Task: estimate the PET-OMat-S+D3(BJ) (machine-learned potential) result for C8H7BrO2 (space group P-1) (remark: without LO-TO splitting).
Answer: top zone-centre optical mode 3156 1/cm

Task: estimate the r²SCAN result for Na2CuP4O12 (space group C2/c) (remark: without LO-TO splitting).
Answer: top zone-centre optical mode 1309 1/cm

Task: estimate the PET-MAD-S 1.6 (machine-learned potential) result for Sn3Ge8Si (space group P3m1) (+6.75% shear strain between [11-20] and [0001]) (remark: without LO-TO splitting).
Answer: top zone-centre optical mode 378 1/cm

Task: estimate the GFN1-xTB (tight binding) result for Ag9Pt (space group Pmmm) (remark: without LO-TO splitting).
Answer: top zone-centre optical mode 161 1/cm

Q: What does PET-OMat-S (machine-learned potential) give for Li2PbI4 (space group Imma) (remark: without LO-TO splitting)?
A: The top zone-centre optical mode is 243 1/cm.

Task: estimate the r²SCAN result for AlGaTe3 (space group Cc) (+2% biaxial strain in the (100) plane) (remark: without LO-TO splitting).
Answer: top zone-centre optical mode 333 1/cm

Task: estimate the GGA-PBEsol result for TiNbAl (space group P63/mmc) (under +1.2% shear between [11-20] and [1-100]) (remark: without LO-TO splitting).
Answer: top zone-centre optical mode 361 1/cm

Task: estimate the GGA-PBEsol result for Rb2K2HgP2 (space group R-3m) (remark: without LO-TO splitting).
Answer: top zone-centre optical mode 326 1/cm

Q: What does GGA-PBEsol give for HfMo2N2 (space group Immm) (remark: without LO-TO splitting)?
A: The top zone-centre optical mode is 593 1/cm.

Q: What does B3LYP give for wurtzite ZnO (space group P63mc) (remark: without LO-TO splitting)?
A: The top zone-centre optical mode is 538 1/cm.
When it is measured, the highest zone-centre phonon is 552 cm⁻¹ (the silent B1 mode, at 10 K, by inelastic neutron scattering, on a single crystal).

Q: What does r²SCAN give for MoTeO6 (space group R-3) (remark: without LO-TO splitting)?
A: The top zone-centre optical mode is 935 1/cm.

Task: estimate the MACE-MPA-0 (machine-learned potential) result for Mn5NiCo6 (space group Cmmm) (remark: without LO-TO splitting).
Answer: top zone-centre optical mode 257 1/cm

Task: estimate the rVV10 result for C6H5N3OS (space group P21) (at 4 GPa) (remark: without LO-TO splitting).
Answer: top zone-centre optical mode 3141 1/cm

Q: What does GFN1-xTB (tight binding) give for Al4P3Bi (space group I-42m) (remark: without LO-TO splitting)?
A: The top zone-centre optical mode is 332 1/cm.

Task: estimate the GGA-PBEsol result for TaW2S4 (space group C2/m) (remark: without LO-TO splitting).
Answer: top zone-centre optical mode 404 1/cm

Task: estimate the PET-OMat-S (machine-learned potential) result for ordered Cd0.5Hg0.5Se0.25Te0.75 (space group Pmm2) (remark: without LO-TO splitting).
Answer: top zone-centre optical mode 150 1/cm

Task: estimate the r²SCAN result for RbAuF6 (space group R-3) (remark: without LO-TO splitting).
Answer: top zone-centre optical mode 623 1/cm

Q: What does r²SCAN give for hexagonal BaBr2 (+3% strain along [1-100], no Poisson relaxation) (remark: without LO-TO splitting)?
A: The top zone-centre optical mode is 132 1/cm.

Task: estimate the r²SCAN result for Ga4NAs2P (space group P3m1) (remark: without LO-TO splitting).
Answer: top zone-centre optical mode 592 1/cm

Q: What does r²SCAN give for Cu2Ga2TeS3 (space group C2) (remark: without LO-TO splitting)?
A: The top zone-centre optical mode is 336 1/cm.

Q: What does PET-OMat-S (machine-learned potential) give for LiBaAlBi2 (space group I-4m2) (remark: without LO-TO splitting)?
A: The top zone-centre optical mode is 295 1/cm.

Task: estimate the HSE result for TaZnAl2 (space group P4/mmm) (remark: without LO-TO splitting).
Answer: top zone-centre optical mode 336 1/cm

Q: What does r²SCAN give for Nb4Rh4Ga2BiSb (space group I-4) (remark: without LO-TO splitting)?
A: The top zone-centre optical mode is 247 1/cm.

Q: What does r²SCAN give for TiP2S6 (space group Fdd2) (remark: without LO-TO splitting)?
A: The top zone-centre optical mode is 619 1/cm.